UFeSi (Pnma): theory against experiment

Volume. Calculations give 16.55 Å³/atom with r2SCAN meta-GGA, 15.45 Å³/atom with DFT (PBE), 15.29 Å³/atom with MACE-MPA-0 (machine-learned potential) and 14.76 Å³/atom with DFT (PBEsol). In the lab it is 16.23 Å³/atom (diffraction).